Simulation summary

Crystal	Symmetry	Case	experimental value	Functional	Remark	V/N [Å3/atom]
CuAu-I-type IrMn	-	-	volume = 13.53 Å³/atom (diffraction)	r2SCAN	-	14
Ni2GdB2C	I4/mmm	-	-	r2SCAN	-	11
SnCd3Se4	I-42m	-	-	PET-OMat-S (machine-learned potential)	-	32
Hg2CdZnSeS2Te	Pm	-	-	PET-OMat-S (machine-learned potential)	-	28
MnCr3P4O16	Pm	-	-	r2SCAN+U	-	11
Co5CaAs3	Cmcm	-	-	r2SCAN	-	14
BC20BrF14	P-1	-	volume = 13.07 Å³/atom (173 K, diffraction)	r2SCAN+D4	-	13
2H-ZnS	-	+1% (10-10) biaxial strain	unstrained ZnS (P63mc): volume = 19.81 Å³/atom (diffraction)	r2SCAN	-	20
orthorhombic Mo3Lu2O12	-	-	-	r2SCAN	-	20
CrMn2Ga	Fm-3m	-	-	AM05	doubtful	11
ordered Si0.5Sn0.5	R-3m	ε_[0001] = -0.5%, uniaxial	-	GFN1-xTB (tight binding)	-	26
CaGeF6	P312	-	-	r2SCAN	-	14
NiCa2Si2	C2/m	-	-	r2SCAN	-	20
InZr2N	R3m	-	-	vdW-DF3-opt2	-	17
Sr5In	R32	-	-	MACE-MPA-0 (machine-learned potential)	-	45
AlInSe3	R3m	-	-	SevenNet-l3i5+D3(BJ) (machine-learned potential)	-	25
Sr5CaO6	C2/m	-	-	r2SCAN	-	17
MoNiSr2O6	I4/m	-	volume = 12.16 Å³/atom (diffraction)	r2SCAN	-	12
GaRhSr	P4/nmm	-0.75% (001) biaxial strain	-	OFR2	-	23
A15 V3Ge	-	ε_[110] = +3%, uniaxial	unstrained V3Ge (Pm-3n): volume = 13.65 Å³/atom (diffraction)	PBEsol	-	13
HfIn2F11	Ibam	-	-	r2SCAN	-	14
orthorhombic RuScSi	-	-	-	r2SCAN	-	16
GaIn3TeS3	Pm	-	-	PBEsol	-	24
ZrScN2	I41/amd	-	-	revTPSS	-	12